Ba2NiCoO6 (space group No. 51); r2SCAN; density ρ: 6.18 g/cm^3; formation energy ΔEcp relative to the most competing phases: -3 meV/atom; cohesive energy per atom: 5.05 eV per atom; D(EF): 0.23 per eV per atom
AgCuO2 (space group P63/mmc), no spin; r2SCAN; cell volume per atom: 11.7 Å^3/atom [measured: AgCuO2 (R-3m): volume = 12.39 Å³/atom (diffraction)]
beryllium diphosphide (BeP2) (space group No. 141); HSE06; magnetization M: 0.00 μ_B/atom
VMoC2 (space group No. 194); r2SCAN; incompressibility: 321 GPa
Al2InB3Sb6 (space group Cm); PBEsol; heat of formation: 0.37 eV per atom
RbAg3Br4 (space group No. 221); PBE; heat of formation: -0.62 eV per atom
Ba4AuHgSb2 (space group No. 123); r2SCAN+rVV10; theoretical band gap Eg: 0.00 eV
Zr3TaSe8 (space group P2/m), sheet, 2 layers; PBE+D3(BJ); cleavage energy: 0.52 J/m²
Zn4In3N5F2 (space group No. 119); r2SCAN+rVV10; density ρ: 6.15 g/cm^3; formation energy ΔEcp relative to the most competing phases: 19 meV/atom; cohesive energy per atom: 3.52 eV per atom
SrCCl (space group No. 164); r2SCAN+rVV10; magnetization M: 0.00 μ_B/atom
Th2GeS (0 0 1) surface (space group No. 129); PBE; E_vac − EF: 2.23 eV
WSe2: monolayer WSe2 with 3 Si added and 2 Se removed, structure accbe0; PBEsol; net change in energy since the start: -1.73 eV
ZrSiC2 (space group R3m); r2SCAN; heat of formation: 0.29 eV per atom
Cs2Cd2In (space group I4/mmm); r2SCAN; density ρ: 4.92 g/cm^3; cohesive energy per atom: 1.32 eV per atom; D(EF): 0.64 per eV per atom
Li5TiP3 (space group No. 12); r2SCAN+rVV10; theoretical Kane energy EP of the lowest direct interband transition: 0.00 eV
FeCoRuGe (space group No. 216), double counting: fixed, kelvin: 1200; PBEsol+DMFT at 1200 K with a fixed double counting; smaller of the magnetic-ion shares of the valence and conduction band edge states in DMFT, taken as 0 when no gap exists or a wide band sets it: 0.0 %
tetragonal PbTiO3 (space group P4mm), -1% biaxial strain in the (001) plane; PBEsol (remark: doubtful); electron effective mass m*: 0.88 m_e
CaCu4Al (space group Cmmm); r2SCAN; α_sol (flat surface): 23 %; Q_LSP (−ε′/ε″) at 555 nm: 1.46; reflectance at 555 nm: 72 %; daylight transmittance at a film thickness of 10 nm: 46 %; polarised reflectance contrast ΔR at 555 nm: 4 points; ratio of the two largest principal plasma energies (smaller/larger): 0.92
molybdenum diselenide (MoSe2), neutral Se_{Mo} in a sheet, periodic cell with 36 atoms; PBEsol; electron affinity χ: 4.73 eV
Fe2AsCl (space group P4mm), sheet, 1 layer; rev-vdW-DF2; cleavage energy: 0.36 J/m²
lutetium tritelluride (LuTe3) (space group No. 129); r2SCAN+rVV10; heat of formation: -0.93 eV per atom
TiMo2 (space group No. 139); BEEF-vdW; theoretical band gap Eg: 0.00 eV
La5OsS3Cl (space group No. 160); r2SCAN; density ρ: 6.34 g/cm^3; formation energy ΔEcp relative to the most competing phases: 63 meV/atom; cohesive energy per atom: 5.63 eV per atom; D(EF): 0.49 per eV per atom
NbMo2B6 (space group No. 166); PBE; incompressibility: 292 GPa